Within r2SCAN with spin–orbit coupling, n-type carriers in 4H-ZnSe (P6_3mc) is found to have a thermopower at 600 K for a doping level of 1e+18 cm⁻³ of -324 uV/K, a thermopower at 600 K for a doping level of 1e+19 cm⁻³ of -146 uV/K and a thermopower at 600 K for a doping level of 1e+20 cm⁻³ of -45 uV/K.
alpha-NaVO3 was studied in r2SCAN0, where its cell volume per atom equals 13.6 Å³/atom. Measurements on NaVO3 (Cc) find a volume of 13.74 Å³/atom (diffraction).
Within r²SCAN, Au2 Ba1 Ge2 (I4/mmm) is found to have a computed band-gap energy of 0.00 eV.
1T-NbSe2 (P = 4 GPa) was studied in rVV10 (remark: without LO-TO splitting), where its top zone-centre optical mode equals 301 cm⁻¹.
Within PBEsol, Fe3 Hf4 Mn1 (P4/mmm) is found to have a cell volume per atom of 14.9 Å³/atom.
Within r²SCAN, YTiRuO6 (P21/m) is found to have a cell volume per atom of 12.6 Å³/atom.
Within PBEsol, Co2 Pd1 Se4 (P1) (chemically ordered, P1) is found to have a ΔE_f of -0.31 eV/atom.
Within r²SCAN, Fe1 Si2 (C2/m) is found to have an average imaginary part of the interband relative permittivity (800–2500 nm) of 4.0.
Within WC, Cs2K3NaH4F2 (C2) is found to have a computed minimum direct band gap of 3.190 eV.
Within r2SCAN+rVV10, Li2SrPaBr8 (P-1) is found to have an electron effective mass for density of states calculations of 7.8 mₑ, a CB effective density of states at 300 K of 5.4e+20 per cm³, a ΔE to next CB (same spin) of 0.05 eV, a ΔE from CBM to opposite-spin CBM of 0.46 eV, a DOS effective mass m*_DOS (holes) of 20 mₑ and a hole effective density of states (Nv) at 300 K of 2.2e+21 per cm³.
Within r²SCAN, BaSrNi4Si2 (P-6m2) is found to have a cell volume per atom of 19.0 Å³/atom.
Within r2SCAN with spin–orbit coupling, O1 Sn1 (Pca2_1) is found to have an undoped conductivity σ divided by scattering time τ at 900 K of 9e-05 ×10¹⁸ per Ω m s.
Within PBEsol, La substituting for Ca in Ca2Mg3Ir (P63/mmc) (1 in 12) is found to have a density of states within about 0.4 eV of the Fermi energy of 0.605 states/eV per atom.
Within r²SCAN, N1 Pt1 Rh1 Sr2 (P4/mmm) is found to have an abs. cross section per particle volume (small sphere in water, 400–700 nm) of 21 μm²/μm³ and an abs. cross section per particle volume (small sphere in water, 700–1350 nm) of 5.4 μm²/μm³.
Within HSE06, Br3 Cs2 F2 I1 (I4mm) is found to have a cell volume per atom of 36.4 Å³/atom.
Within r2SCAN+U, Ce1 I5 K1 Li1 (C2/c) is found to have a per-atom electron population of the occupied K(3p) states of 6.0, a normalized first moment of the occupied K 3p projected density of states about the VBM of -13.25 eV, a per-atom electron population of the occupied Ce(5d) states of 1.7, a per-atom electron population of the occupied Ce(4f) states of 1.2, a normalized first moment of the occupied Ce 4f projected density of states about the VBM of -0.07 eV and a per-atom electron population of the occupied I(5p) states of 5.5.
P3121 BaZnO2(10-10) on P63/mmc MoSe2(0001) was studied in r2SCAN+rVV10, where its interface separation energy equals 0.44 J/m^2, its minimum atom–atom distance between film and substrate equals 2.64 Å and its interfacial dipole shift equals 0.21 eV.
Within r2SCAN+rVV10, Mn1 Rb2 Se3 (Cmcm) is found to have a cell volume per atom of 30.3 Å³/atom.
SnSi3 (Cm) was studied in r²SCAN, where its ΔE_f equals 0.06 eV/atom.
Within r²SCAN, Fe1 Pd4 (I4/m) is found to have a single-crystal elastic constant C11 of 242 GPa, a single-crystal elastic constant C12 of 142 GPa, a single-crystal elastic constant C13 of 168 GPa, a single-crystal elastic constant C33 of 219 GPa, a single-crystal elastic constant C44 of 84.8 GPa and a single-crystal elastic constant C66 of 65.8 GPa.
Bi1 Cu1 Ni1 S3 (P2_12_12_1) was studied in r²SCAN, where its √⟨u²⟩ per Cartesian component for Bi at 298 K equals 0.110 Å, its √⟨u²⟩ per Cartesian component for Cu at 298 K equals 0.118 Å, its √⟨u²⟩ per Cartesian component for Ni at 298 K equals 0.094 Å and its √⟨u²⟩ per Cartesian component for S at 298 K equals 0.098 Å.
Within r2SCAN+rVV10, Au1 Cs1 P2 S7 (C2/c) is found to have a mean Bader effective charge Q_B of Cs of 0.85 e, a mean Bader effective charge Q_B of Au of 0.45 e, a mean Bader effective charge Q_B of P of 1.69 e and a mean Bader effective charge Q_B of S of -0.67 e.
Within r²SCAN, Cr1 Ni2 Pd1 (P4/mmm) is found to have a Cr-3d N(E_F) per eV per Cr atom of 0.51, a Ni-3d N(E_F) per eV per Ni atom of 0.91 and a Pd-4d N(E_F) per eV per Pd atom of 0.46.
Within r²SCAN, Ga1 La2 Mg3 Ni2 (Cm) is found to have a ρλ along the worst axis of 49.9 ×10⁻¹⁶ Ω m².